Calculated properties

PET-MAD-S 1.6 (machine-learned potential) run on marcasite-type RuSb2 in Pnnm finished: volume per atom = 21.6 Å^3/atom; vs measured: volume 21.05 Å³/atom (diffraction)
PBE run on Sr2Ir in P-3m1, (0001) surface finished: workfunction = 2.17 eV
PBE run on W2ScB6 in R-3m finished: volume per atom = 9.1 Å^3/atom
PBEsol run on AlRh2Ge2 in P-3m1 finished: total magnetic moment per atom = 0.00 μB per atom
r2SCAN+rVV10 run on PtBaP in P-6m2 finished: volume per atom = 23.9 Å^3/atom
r²SCAN run on Ag2BaS2 in I4/mmm finished: effective mass of electrons = 0.22 m_e
LDA run on Pb6SeS2Te3 in Cm (remark: doubtful) finished: effective mass of electrons = 0.16 m_e
r2SCAN+U run on AgCuVF8 in P-1 finished: formation energy per atom = -2.23 eV per atom
r²SCAN run on YMnRh in Imma finished: total magnetic moment per atom = 0.00 μB per atom
HSEsol run on LiNaTe in P-62m finished: formation energy per atom = -1.10 eV per atom
r²SCAN run on CoMnGe in F-43m finished: total magnetic moment per atom = 0.00 μB per atom; vs measured: CoMnGe (Pnma): saturation moment per atom 1.387 μB (polycrystal, 5 K, SQUID magnetometry)
r²SCAN run on KCN in P4mm finished: volumetric mass density = 1.82 g/cm^3, formation energy ΔEcp relative to the most competing phases = 167 meV per atom, crystal binding energy relative to isolated atoms = 4.75 eV per atom; vs measured: KCN (Fm-3m): density 1.52 g/cm³ (289 K)
PBE0@PBE run on GaAs, 4 GPa finished: calculated energy band gap = 2.40 eV; vs measured: GaAs (F-43m) at ambient pressure: band gap 1.43 eV (bulk)
r2SCAN+rVV10 run on La2RuPdGe2 in Pmmn, no spin finished: formation energy per atom = -0.89 eV per atom
r2SCAN+rVV10 run on AuCsF6 in R-3 finished: shear modulus = 7 GPa, elastic modulus (E) = 18 GPa
r²SCAN run on TcNaH8 in Amm2 finished: QTAIM atomic charge q(H) = -0.21 e